## SrAg<sub>3</sub>In<sub>2</sub> (space group P6<sub>3</sub>/mmc)
r²SCAN results
energy above hull: 64 meV/atom
cohesive energy: 2.78 eV/atom
states at Fermi level: 0.39 per eV per atom
unenhanced Sommerfeld coefficient: 5.52 mJ/(mol K²)
density: 7.38 g/cm³

## LaPd<sub>2</sub>Pt<sub>2</sub>Ag (space group Imm2)
PBEsol+DMFT results
electronic heat capacity coefficient γ: 14.418 mJ/(mol K²)

## Hf<sub>2</sub>Hg (space group I4/mmm)
r²SCAN results
energy above hull: 0.0 meV/atom
cohesive energy: 4.56 eV/atom
states at Fermi level: 0.70 per eV per atom
unenhanced Sommerfeld coefficient: 4.95 mJ/(mol K²)
density: 14.35 g/cm³
formation energy with spin-orbit coupling: -0.214 eV/atom

## CaFe4P12 (space group Im-3)
r²SCAN results
energy above hull: 30 meV/atom
cohesive energy: 4.08 eV/atom
states at Fermi level: 0.43 per eV per atom
unenhanced Sommerfeld coefficient: 17.2 mJ/(mol K²)
density: 4.48 g/cm³

## ZrIrCoZn (space group F-43m), (110) facet, film 4.3 angstroms in thickness
PBEsol+DMFT results
electronic heat capacity coefficient γ: 10.400 mJ/(mol K²)

## non-crystalline Co<sub>59</sub>Ta<sub>20</sub>Fe<sub>15</sub>B<sub>6</sub> (at.%)
r²SCAN results
remark: a learned potential made the glass
vibrational entropy at 300 K: 3.68 k_B per atom
zero-point energy: 37.5 meV/atom

## Ca<sub>2</sub>ZnOsO<sub>6</sub> (space group P2<sub>1</sub>/c)
r²SCAN results
energy above hull: 0.0 meV/atom
cohesive energy: 5.24 eV/atom
states at Fermi level: 0.30 per eV per atom
unenhanced Sommerfeld coefficient: 7.1 mJ/(mol K²)
density: 6.22 g/cm³
formation energy with spin-orbit coupling: -2.166 eV/atom

## MgPd2In (space group Cmcm)
r²SCAN results
energy above hull: 13 meV/atom
cohesive energy: 3.77 eV/atom
states at Fermi level: 0.35 per eV per atom
unenhanced Sommerfeld coefficient: 3.32 mJ/(mol K²)
density: 8.80 g/cm³

## m-hafnium dioxide (HfO2)
r²SCAN results
volume at 300 K: 11.64 Å³/atom
density at 300 K: 10.01 g/cm³
static bulk modulus: 198 GPa
bulk modulus at 0 K: 200 GPa
bulk modulus at 300 K: 201 GPa
heat capacity at constant pressure at 300 K: 57.0 J/(mol K)
observed: volume = 11.53 Å³/atom (diffraction), density = 10.108 g/cm³ (monoclinic, baddeleyite type, 298 K, X-ray density), bulk modulus = 195 GPa (X-ray diffraction under pressure), heat capacity = 60.3 J/(mol K) (298.15 K, evaluated compilation)

## Ca<sub>2</sub>Sn<sub>3</sub>O<sub>8</sub> (space group P6<sub>3</sub>mc)
r²SCAN results
isochoric heat capacity (50 K): 35 J/(mol K)
isochoric heat capacity (100 K): 96 J/(mol K)
isochoric heat capacity (200 K): 196 J/(mol K)
isochoric heat capacity (298 K): 250 J/(mol K)
isochoric heat capacity (600 K): 302 J/(mol K)
isochoric heat capacity (1000 K): 316 J/(mol K)

## NiCoSb2S2 (space group P21)
r²SCAN results
energy above hull: 20 meV/atom
cohesive energy: 3.74 eV/atom
states at Fermi level: 0.17 per eV per atom
unenhanced Sommerfeld coefficient: 2.46 mJ/(mol K²)
density: 6.87 g/cm³
formation energy with spin-orbit coupling: -0.342 eV/atom

## Pr2MgNi2 (space group P4/mbm)
r²SCAN results
vibrational entropy (50 K): 31.5 J/(mol K)
vibrational entropy (100 K): 86.0 J/(mol K)
vibrational entropy (200 K): 161.5 J/(mol K)
vibrational entropy (298 K): 209.0 J/(mol K)
vibrational entropy (600 K): 294.5 J/(mol K)
vibrational entropy (1000 K): 358.0 J/(mol K)

## MnNbSe<sub>4</sub> (space group C2/m)
r2SCAN+rVV10 results
energy above hull: 56 meV/atom
cohesive energy: 4.30 eV/atom
states at Fermi level: 0.32 per eV per atom
unenhanced Sommerfeld coefficient: 4.56 mJ/(mol K²)
density: 5.77 g/cm³

## La<sub>2</sub>YZrO (space group P4/mmm)
r2SCAN+rVV10 results
energy above hull: 100 meV/atom
cohesive energy: 5.53 eV/atom
states at Fermi level: 0.64 per eV per atom
unenhanced Sommerfeld coefficient: 7.55 mJ/(mol K²)
density: 6.30 g/cm³

## PdNi<sub>5</sub>Te<sub>6</sub>Se<sub>2</sub> (space group R3m), at 1.5 GPa
PBEsol+DMFT results
electronic heat capacity coefficient γ: 29.58 mJ/(mol K²)

## ScC (space group Pmmn)
r2SCAN, harmonic, at constant volume results
harmonic heat capacity at 298 K by r2SCAN: 37.6 J/(mol K)

## AlTiBO<sub>5</sub> (space group Pnnm)
r2SCAN+U, harmonic results
ratio of the lowest phonon gap's upper edge to its lower (1 if there is no gap) by r2SCAN+U: 1.02
zero-point energy by r2SCAN+U: 98.1 meV per atom
vibrational entropy at 298 K by r2SCAN+U: 93.6 J/(mol K)

## MgCr<sub>2</sub>O<sub>6</sub> (space group Amm2)
r2SCAN+U results
vibrational entropy (50 K): 15.3 J/(mol K)
vibrational entropy (100 K): 43.2 J/(mol K)
vibrational entropy (200 K): 104.4 J/(mol K)
vibrational entropy (298 K): 159.3 J/(mol K)
vibrational entropy (600 K): 285.3 J/(mol K)
vibrational entropy (1000 K): 392.4 J/(mol K)

## La<sub>2</sub>MnPt<sub>4</sub>Ge<sub>3</sub> (space group P-4m2)
r²SCAN results
energy above hull: 38 meV/atom
cohesive energy: 5.54 eV/atom
states at Fermi level: 0.43 per eV per atom
unenhanced Sommerfeld coefficient: 10.1 mJ/(mol K²)
density: 11.32 g/cm³
formation energy with spin-orbit coupling: -0.982 eV/atom

## CaPtBr<sub>5</sub> (space group C2/c)
r2SCAN+rVV10 results
energy above hull: 44 meV/atom
cohesive energy: 3.37 eV/atom
states at Fermi level: 0.10 per eV per atom
unenhanced Sommerfeld coefficient: 1.68 mJ/(mol K²)
density: 5.18 g/cm³
formation energy with spin-orbit coupling: -1.118 eV/atom

## V<sub>4</sub>Fe<sub>5</sub>Al (space group P4/mmm)
PBEsol+DMFT results
electronic heat capacity coefficient γ: 82.96 mJ/(mol K²)

## HgCd7Te8 (space group F-43m)
r2SCAN+rVV10 results
isochoric heat capacity (50 K): 216 J/(mol K)
isochoric heat capacity (100 K): 328 J/(mol K)
isochoric heat capacity (200 K): 379 J/(mol K)
isochoric heat capacity (298 K): 390 J/(mol K)
isochoric heat capacity (600 K): 397 J/(mol K)
isochoric heat capacity (1000 K): 398 J/(mol K)

## Ni2Cu (space group I4/mmm)
r²SCAN results
energy above hull: 43 meV/atom
cohesive energy: 4.36 eV/atom
states at Fermi level: 0.68 per eV per atom
unenhanced Sommerfeld coefficient: 4.77 mJ/(mol K²)
density: 9.26 g/cm³

## CaYIn (space group P3m1)
r²SCAN results
energy above hull: 36 meV/atom
cohesive energy: 3.34 eV/atom
states at Fermi level: 0.19 per eV per atom
unenhanced Sommerfeld coefficient: 1.32 mJ/(mol K²)
density: 4.57 g/cm³